Simulation summary

[GGA-PBE] rhombohedral ordered AlAs₀.₅P₀.₅ (R3̄m, no. 166): average volume per atom = 18 A^3/atom
[r²SCAN] tetragonal YbAg₂Si₂ (I4/mmm, no. 139): average volume per atom = 18 A^3/atom
[r²SCAN] SrRh6Bi4 (P-6m2): average volume per atom = 20 A^3/atom
[optB88-vdW] graphite (carbon) (P6₃/mmc, no. 194): average volume per atom = 9 A^3/atom; vs measured: volume = 8.82 Å³/atom (diffraction)
[PBE+D3(BJ)] wurtzite cadmium telluride: average volume per atom = 34 A^3/atom; vs measured: CdTe (F-43m): volume = 34.01 Å³/atom (diffraction)
[PET-OMAD-S (machine-learned potential)] rhombohedral KScO₂ (R3̄m, no. 166): average volume per atom = 13 A^3/atom
[GGA-PBEsol] rhombohedral KAcTe₂ (R3̄m, no. 166): average volume per atom = 40 A^3/atom
[r²SCAN] rhombohedral KTlNb₂O₆ (R3m, no. 160): average volume per atom = 13 A^3/atom
[CHGNet 0.3.0 (machine-learned potential)] B3 beryllium telluride, +1% uniaxial strain along [111]: average volume per atom = 23 A^3/atom
[GGA-PBE] rutile ruthenium oxide, -3% biaxial strain in the (001) plane: average volume per atom = 10 A^3/atom; vs measured: unstrained RuO2 (P42/mnm): volume = 10.46 Å³/atom (diffraction)
[r²SCAN] cubic V₂ReIr (Fm3̄m, no. 225): average volume per atom = 14 A^3/atom
[r²SCAN] monoclinic LiTbW₂O₈ (P2, no. 3): average volume per atom = 12 A^3/atom
[GGA-PBE] cubic CuBe₂ (Fd3̄m, no. 227): average volume per atom = 9 A^3/atom
[r²SCAN] orthorhombic LiLa₂HO₃ (Immm, no. 71): average volume per atom = 12 A^3/atom
[r²SCAN] Rh2UO6 (P-31m): average volume per atom = 12 A^3/atom
[PBEsol+D3(BJ)] rocksalt lutetium monosulfide (Fm3̄m, no. 225): average volume per atom = 18 A^3/atom; vs measured: volume = 19.12 Å³/atom (diffraction)
[PET-MAD-S 1.6 (machine-learned potential)] orthorhombic TiMoN₂ (Imm2, no. 44): average volume per atom = 10 A^3/atom
[GGA-PBE] GdCu5 (P6/mmm): average volume per atom = 15 A^3/atom; vs measured: volume = 14.96 Å³/atom (diffraction)
[vdW-DF3-opt2] trigonal Rb₃AuSn₂O₃ (P3̄m1, no. 164): average volume per atom = 26 A^3/atom
[LAK] B2 CoGa: average volume per atom = 12 A^3/atom; vs measured: volume = 11.92 Å³/atom (diffraction)
[HSE] orthorhombic Cu₂SiS₃ (Imm2, no. 44): average volume per atom = 18 A^3/atom
[r²SCAN] tetragonal Na₃CrO₄ (I4̄2m, no. 121): average volume per atom = 15 A^3/atom
[r²SCAN] hexagonal ScBeB (P6₃/mmc, no. 194): average volume per atom = 12 A^3/atom
[r2SCAN+rVV10] rhombohedral K₃Au₃Sb₂ (R3̄m, no. 166): average volume per atom = 29 A^3/atom; vs measured: volume = 29.83 Å³/atom (diffraction)